Simulation summary

Mn2F5 (Cmmm)
functional: r2SCAN+U
mass per unit volume: 3.31 g/cm³
energy relative to competing phases: 17 meV atom⁻¹
density of states at the Fermi energy: 0.12 per eV per atom
experiment: Mn2F5 (phase not stated): density 3.86 g/cm³ (powder, directly measured, not X-ray)

zinc-blende boron monophosphide, ε_[001] = +1.6%, uniaxial
functional: GFN1-xTB (tight binding)
volume: 12.1 A^3/atom
experiment: unstrained BP (F-43m): volume 11.77 Å³/atom (diffraction)

orthorhombic CdBiO2I (Cmcm)
functional: r2SCAN+D4
me*: 0.53 mₑ

trigonal GaBP2 (P3m1)
functional: LDA
remark: doubtful: it includes the strain energy of another functional's geometry
E_f: -0.17 eV/atom

hexagonal YHSe (P-6m2)
functional: r2SCAN+rVV10
net spin moment: 0.00 Bohr magnetons per atom

tetragonal NbTaVC3 (I4mm)
functional: PET-OMAD-S (machine-learned potential)
minimum optical phonon frequency ω_min at the Γ point (imaginary modes negative): 136.1 cm-1

rhombohedral GaInSc2O6 (R3), under biaxial strain of -2.25% in the (0001) plane
functional: PBEsol
calculated band gap Eg: 3.91 eV

rhombohedral PbNi3GeS2 (R-3m)
functional: r2SCAN
E_f: -0.29 eV/atom

cubic SnNi2Lu (Fm-3m), fixed LuPd2Sn cell
functional: PBEsol
mean nearest-neighbour distance: 2.868 angstrom
average nearest-neighbor distance at the 8-coordinate Ni site: 2.868 angstrom

orthorhombic GaOF (Pnma)
functional: HSE06
calculated band gap Eg: 5.07 eV

Rh3Te2 (Cmcm), (110) surface, another cut
functional: r2SCAN
surface energy γ: 0.73 J m-2

orthorhombic MgCs2I2Br2 (Pnma)
functional: r2SCAN+rVV10
volume: 43.0 A^3/atom

hexagonal LaCaKH6 (P-6)
functional: r2SCAN
mass per unit volume: 2.97 g/cm³
energy relative to competing phases: 13 meV atom⁻¹
energy of cohesion: 2.90 eV/atom

CuI, doped with 10^16.5 cm⁻³ Zn, grown at 350 °C with anion share 0.7
functional: VASP (PBEsol with hybrid band edges)
log₁₀ of the valence-band hole concentration in cm⁻³: 19.07
acceptor energy level: 0.150 eV

triclinic Mn3NaO6 (P1)
functional: r2SCAN
largest atom-resolved magnetic moment: 3.99 μB
lowest energy among non-FM spin configurations, referenced to FM: -18 meV per magnetic atom

tetragonal TiHfN2 (I41/amd)
functional: r2SCAN
volume: 10.7 A^3/atom